Calculated properties

As measured, LaH2 (Fm-3m) has a formation enthalpy of -49.6 kcal/mol (dissociation pressure). When fluorite-type LaH2 is calculated with LAK, the formation energy is -0.7 eV per atom. When rhombohedral LaTi2FeO6 (R3) is calculated with r2SCAN, the reflectance at 589 nm is 12.59 %, the refractive index at 589 nm is 2.091, the extinction coefficient at 589 nm is 0.119, the refractive index at 193 nm is 2.289 and the extinction coefficient at 193 nm is 1.147. Measurements on unstrained BaF2 (fluorite, Fm-3m) find a density of 4.89 g/cm³ (single crystal). When cubic BaF2 (biaxially strained by -0.8% in the (110) plane) is calculated with r2SCAN, the density is 4.961 g/cm³, the mean distance to the nearest neighbour is 2.664 Å, the shortest distance from Ba to its first shell of neighbours is 2.664 Å, the longest distance from Ba to its first shell of neighbours is 2.679 Å and the strain normal to the (110) plane is 0.741 %. When C5H5ClN2 (P21/c) is calculated with r2SCAN+rVV10 shifted to the HSE06 gap, the refractive index at long wavelengths is 1.80, the electronic permittivity is 3.26, the refractive index at 589 nm is 1.86, the birefringence at long wavelengths is 0.284, the birefringence at 589 nm is 0.329 and the Abbe number is 18. When the P_Si–P_Si complex in zircon (ZrSiO4) is calculated with HSE06 (remark: some electrons of P_Si–P_Si(-4) may be the host's own; P_Si–P_Si(-4) may not be converged), the transition level above valence band (-2/-4) is 6.15 eV and the transition level below conduction band (-2/-4) is 0.30 eV. When tetragonal TiNb2Al (P42/mmc) is calculated with PBEsol, the volume is 17 Å³ per atom. In experiments on Be (P63/mmc), the bulk modulus is 114 GPa (hcp, single crystal, 300 K, single-crystal XRD under compression). When hexagonal Be (P63/mmc) is calculated with r2SCAN, the bulk modulus is 125 GPa. We ran r2SCAN on monoclinic Ba4IrAg (C2/c) and found that its elastic constant (C46) is -0.5 GPa. When holes in BaGa2As2O7 (R32) is calculated with HSE06+SOC, the Seebeck coefficient at 900 K (doping 1e+18 per cm³) is 840 μV/K, the Seebeck coefficient at 900 K (doping 1e+19 per cm³) is 642 μV/K, the Seebeck coefficient at 900 K (doping 1e+20 per cm³) is 443 μV/K and the Seebeck coefficient at 900 K (doping 1e+21 per cm³) is 247 μV/K. We ran r2SCAN+rVV10 on Pbcn FeAl3Si2(100) on P42/mnm SnO2(101) and found that its shortest distance across is 1.78 Å and its interface dipole is -1.04 eV. We ran r2SCAN on tetragonal SrGaAlS4 (P4/nbm) and found that its static dielectric constant is 8. We ran PET-OMAD-S (machine-learned potential) on a rhombohedral Pt2Cu3Al2(11-20) slab (R3m) (film 6.9 angstroms in thickness) and found that its surface energy is 1.7 J/m².